Simulation summary

crystal, space group, method, result, experiment
FeAsS, P21/c, r²SCAN, "rate of change of the band gap with pressure 10.2 meV/GPa; calculated V(dE_g/dV) -1.54 eV; calculated direct band gap deformation potential ∂E_g,dir/∂ln V -2.42 eV; bulk modulus (K) 152 GPa", "bulk modulus = 123 GPa (powder, synchrotron X-ray diffraction in a diamond anvil cell to 28.2 GPa)"
RbTiP2O7, P21/c, r2SCAN+U, "rate of change of the band gap with pressure -6.2 meV/GPa; calculated V(dE_g/dV) 0.34 eV; calculated direct band gap deformation potential ∂E_g,dir/∂ln V 0.34 eV; fractional change in magnetic moment per fractional change in volume 0.04; bulk modulus (K) 54.0 GPa", -
MnIn2Zr2Se6, C2/m, r2SCAN+rVV10, "rate of change of the band gap with pressure -145 meV/GPa; calculated V(dE_g/dV) 5.13 eV; calculated direct band gap deformation potential ∂E_g,dir/∂ln V 4.56 eV; fractional change in magnetic moment per fractional change in volume 0.09; bulk modulus (K) 35.4 GPa", -
Sr6Au(CN2)2N3, P2_12_12, r²SCAN, "rate of change of the band gap with pressure -13.9 meV/GPa; calculated V(dE_g/dV) 0.86 eV; calculated direct band gap deformation potential ∂E_g,dir/∂ln V 0.68 eV; bulk modulus (K) 61.9 GPa", -
Ca2Ru7O18, P-1, r²SCAN, "rate of change of the band gap with pressure -4.0 meV/GPa; calculated V(dE_g/dV) 0.49 eV; calculated direct band gap deformation potential ∂E_g,dir/∂ln V 0.66 eV; fractional change in magnetic moment per fractional change in volume 0.31; bulk modulus (K) 123 GPa", -
Cs3AuGe4, Pmmn, r²SCAN, "rate of change of the band gap with pressure -35.3 meV/GPa; calculated V(dE_g/dV) 0.60 eV; calculated direct band gap deformation potential ∂E_g,dir/∂ln V 0.50 eV; bulk modulus (K) 16.9 GPa", -
CaAu(SeO3)2, C2/c, r²SCAN, "rate of change of the band gap with pressure 2.9 meV/GPa; calculated V(dE_g/dV) -0.13 eV; calculated direct band gap deformation potential ∂E_g,dir/∂ln V -0.20 eV; fractional change in magnetic moment per fractional change in volume -0.06; bulk modulus (K) 47.0 GPa", -
TlSnPS4, Pna21, r2SCAN+rVV10, "rate of change of the band gap with pressure -184 meV/GPa; calculated V(dE_g/dV) 4.40 eV; calculated direct band gap deformation potential ∂E_g,dir/∂ln V 4.40 eV; bulk modulus (K) 23.9 GPa", -
InTeS, P21/c, r2SCAN+rVV10, rate of change of the band gap with pressure -141 meV/GPa; calculated V(dE_g/dV) 4.97 eV; bulk modulus (K) 35.3 GPa, -
cadmium selenide (CdSe), P4_2/mnm, r2SCAN+rVV10, "rate of change of the band gap with pressure 32.9 meV/GPa; calculated V(dE_g/dV) -1.55 eV; calculated direct band gap deformation potential ∂E_g,dir/∂ln V -1.55 eV; bulk modulus (K) 47.0 GPa", "CdSe (P63mc): pressure slope of the gap = 50 meV/GPa (direct gap); CdSe (wurtzite, P63mc): bulk modulus = 53 GPa"
α-manganese tetrafluoride, -, r2SCAN+U, "rate of change of the band gap with pressure 14.1 meV/GPa; calculated V(dE_g/dV) -0.23 eV; calculated direct band gap deformation potential ∂E_g,dir/∂ln V -0.23 eV; fractional change in magnetic moment per fractional change in volume 0.02; bulk modulus (K) 16.4 GPa", -
Rb2O2H2SeCl4, Cmc2_1, r²SCAN, "rate of change of the band gap with pressure -84.3 meV/GPa; calculated V(dE_g/dV) 1.29 eV; calculated direct band gap deformation potential ∂E_g,dir/∂ln V 0.53 eV; bulk modulus (K) 15.3 GPa", -